DFT results

[r2SCAN] monoclinic BO3Sb [No. 14], spin-unpolarized: average volume per atom = 14.7 Å^3/atom
[r2SCAN+D4] triclinic Cl3HO3S2 [No. 1], spin-unpolarized: average volume per atom = 19.6 Å^3/atom
[r2SCAN+SOC] NbCuRhAl [P4mm]: average DOS within approximately ±0.2 eV of the Fermi level = 0.591 states/eV per atom, average band velocity magnitude at EF = 4.203 10⁵ m/s
[r2SCAN+U] monoclinic Cl6Cr2Cs [No. 8]: largest site-resolved magnetic moment = 3.42 Bohr magnetons, saturation magnetization = 0.00 T, lowest energy among non-FM spin configurations, referenced to FM = -35 meV per magnetic atom
[r2SCAN+rVV10] cubic AsHgLi [No. 216]: average volume per atom = 20.7 Å^3/atom
[r2SCAN] cubic IrMg [No. 221]: net spin moment = 0.00 μB/atom
[r2SCAN+rVV10] hexagonal LiPt2S3 [No. 186]: calculated Eg = 1.40 eV
[PBE+D3(BJ)] cubic PdRu3 [No. 221]: formation energy = 0.23 eV atom⁻¹
[PBEsol] Au2S [Pn-3m]: average volume per atom = 23.9 Å^3/atom; vs experiment: volume = 21.09 Å³/atom (diffraction)
[r2SCAN] tetragonal CrO5Ti [No. 85]: theoretical density = 3.49 g/cc, decomposition energy (negative if stable) = 35 meV/atom, E_coh = 5.55 eV atom⁻¹
[r2SCAN] trigonal lithium hexafluorosilicate (Li2SiF6) [No. 149]: clamped-ion permittivity ε∞ computed with the r2SCAN functional = 1.92
[PBE] inverse perovskite Ca3NTl: theoretical density = 4.64 g/cc, decomposition energy (negative if stable) = 23 meV/atom, E_coh = 3.23 eV atom⁻¹, D(EF) = 0.64 per eV per atom
[r2SCAN] hexagonal GdGeH2Ni [No. 194] (remark: the magnetic order is undecided): largest site-resolved magnetic moment = 6.92 Bohr magnetons, saturation magnetization = 0.00 T, abs((N_↑ − N_↓)/(N_↑ + N_↓)) at EF = 0.0 %, lowest energy among non-FM spin configurations, referenced to FM = -2 meV per magnetic atom
[HSE06] tetragonal Ag2AsCuS4 [No. 82]: calculated Eg^dir = 1.34 eV
[PW91] HfTaCN [P3m1]: formation energy = -1.08 eV atom⁻¹
[LDA] tetragonal ordered Ti0.5Hf0.5C [No. 123]: basal-plane ρλ = 25.46 10⁻¹⁶ Ω m², c-axis resistivity scaling figure of merit (ρ0λ) = 24.13 10⁻¹⁶ Ω m²
[PBEsol] orthorhombic CuSb2Te4Tl [No. 36]: theoretical density = 7.07 g/cc
[HSE06] triclinic CrCuF6 [No. 2]: formation energy = -2.31 eV atom⁻¹
[r2SCAN+rVV10] eta-AuSn4 (001) surface [No. 68], 6.6-Å-thick slab (remark: doubtful): average DOS within approximately ±0.2 eV of the Fermi level = 0.376 states/eV per atom
[PBE+D3(BJ)] Cu2O [Pn-3m], +1% uniaxial strain along [001]: strain energy = 0.075 meV/atom, uniaxial stress σ (positive in tension) = 0.183 GPa
[r2SCAN] cubic nickel disilicide (NiSi2) [No. 225], uniaxial [001] strain of -1.5%: intrinsic resistivity at 300 K = 11.5 uOhm cm; vs experiment: unstrained NiSi2 (Fm-3m): resistivity = 50 μΩ cm (approximate value, silicide formed at 750 C)
[PBE] rhombohedral calcium cyanamide (CaCN2) [No. 166]: calculated Eg = 3.65 eV
[r2SCAN+rVV10] trigonal IrNaSe2 [No. 164]: theoretical density = 7.66 g/cc, E_coh = 4.26 eV atom⁻¹
[r2SCAN] SrNiP [P63/mmc], no spin: modulus of elasticity in shear = 45 GPa, elastic modulus (E) = 116 GPa